When tetragonal CuFe2O4 is calculated with r2SCAN+U, the bulk modulus is 173 GPa.

In experiments on Ca3Fe2Si3O12 (Ia-3d), the bulk modulus is 159 GPa (garnet, 300 K, natural sample, K' fixed at 4, high-pressure compression). We ran r2SCAN+U on Ca3Fe2Si3O12 (Ia-3d) and found that its bulk modulus is 155 GPa.

We ran HSE06 on rhombohedral AgMg4SrZn2 (#166) and found that its bulk modulus is 34 GPa.

We ran r2SCAN on tetragonal Al8Co4Sr (#139) and found that its bulk modulus is 115 GPa.

When monoclinic Fe2O5Ti (#15) is calculated with r2SCAN+U, the bulk modulus is 205 GPa.

We ran r2SCAN on tetragonal Hf2Ru3Ti (#123) and found that its bulk modulus is 214 GPa.

When SrMg2As2 (P-3m1) is calculated with r2SCAN, the bulk modulus is 52 GPa.

When orthorhombic Ir2MgRhSn2Y3 (#38) is calculated with r2SCAN, the bulk modulus is 112 GPa.

When tetragonal In2SnY (#123) is calculated with r2SCAN, the bulk modulus is 62 GPa.

We ran r2SCAN on tetragonal BaCaGa (#107) and found that its bulk modulus is 21 GPa.

When tetragonal AsNi5Sn (#123) is calculated with r2SCAN, the bulk modulus is 179 GPa.

When BFe (Pnma) is measured, the bulk modulus is 248 GPa (powder, X-ray diffraction in a diamond anvil cell to 24 GPa). When beta-BFe (#62) is calculated with rVV10, the bulk modulus is 288 GPa.

Measurements on O2Si (P3221) find a bulk modulus of 38.3 GPa (single crystal, Hill average of measured single-crystal constants). We ran r2SCAN+rVV10 on α-quartz O2Si (#154) and found that its bulk modulus is 43 GPa.

We ran r2SCAN on SmCrS3 (Pnma) and found that its bulk modulus is 96 GPa.

When orthorhombic Al5As5InSb (#25) is calculated with r2SCAN, the bulk modulus is 69 GPa.

When monoclinic C5Hf5Ti (#12) is calculated with r2SCAN, the bulk modulus is 217 GPa.

When orthorhombic AlPd5 (#59) is calculated with MACE-MPA-0 (machine-learned potential), the bulk modulus is 155 GPa.

We ran r2SCAN+rVV10 on orthorhombic Ba2BiSb2 (#71) and found that its bulk modulus is 40 GPa.

We ran r2SCAN on Cs2SnF4 (Cmcm) and found that its bulk modulus is 12 GPa.

When tetragonal C2Hf3Rh2 (#139) is calculated with r2SCAN, the bulk modulus is 220 GPa.

We ran r2SCAN on Ir2SnSb (Pmmn) and found that its bulk modulus is 169 GPa.

When monoclinic GeN6SiTi3 (#11) is calculated with r2SCAN, the bulk modulus is 116 GPa.

We ran r2SCAN on monoclinic AsMnSe (#14) and found that its bulk modulus is 68 GPa.

We ran r2SCAN on cubic BaPtSn (#198) and found that its bulk modulus is 57 GPa.